DFT results

crystal; symmetry; functional; remark; result; measured
triclinic RbNa2MnCl6; No. 1; r2SCAN+U+rVV10; -; theoretical direct gap E_g^dir 0.71 eV; -
monoclinic Li2ScNpCl8; No. 10; HSE06; -; theoretical direct gap E_g^dir 2.69 eV; -
monoclinic RbBSe3; No. 14; HSE06; -; "theoretical direct gap E_g^dir 2.62 eV; theoretical band-gap energy (incl. SOC) 2.49 eV"; -
monoclinic C14H13PS; No. 4; HSE06; -; "theoretical direct gap E_g^dir 4.21 eV; theoretical band-gap energy (incl. SOC) 4.20 eV"; -
SrCd2P2; P-3m1; HSE06; -; "theoretical direct gap E_g^dir 1.48 eV; theoretical band-gap energy (incl. SOC) 1.46 eV"; band gap 1.29 eV (a direct gap, at 298 K, by photoluminescence, on a powder)
orthorhombic BaCoCm2O5; No. 71; HSE06; -; "theoretical direct gap E_g^dir 3.07 eV; theoretical band-gap energy (incl. SOC) 2.98 eV"; -
monoclinic C11H9F2N3O2; No. 4; HSE06; -; "theoretical direct gap E_g^dir 5.14 eV; theoretical band-gap energy (incl. SOC) 5.14 eV"; -
Ra2MnAs2; Ibam; HSE06; -; "theoretical direct gap E_g^dir 1.29 eV; theoretical band-gap energy (incl. SOC) 1.30 eV"; -
Ba3EuNb2O9; P-3m1; HSE06; -; theoretical direct gap E_g^dir 0.47 eV; -
monoclinic SmBiAl2Mo2O12; No. 4; r2SCAN; 4f levels left out; theoretical direct gap E_g^dir 2.30 eV; -
tetragonal barium dioxide; -; HSE06+D3; -; theoretical direct gap E_g^dir 3.72 eV; -
monoclinic Sr2CeUO6; No. 14; HSE06; -; theoretical direct gap E_g^dir 3.06 eV; -
orthorhombic AlHCl2; No. 71; HSE06; -; theoretical direct gap E_g^dir 5.83 eV; -
monoclinic Pm(CN2)Cl; No. 11; HSE06; 4f levels left out; theoretical direct gap E_g^dir 4.91 eV; -
orthorhombic potassium cuprate(III) (KCuO2); No. 63; HSE06; -; theoretical direct gap E_g^dir 3.35 eV; -
monoclinic Li3PuCl7; No. 8; HSE06; -; theoretical direct gap E_g^dir 2.30 eV; -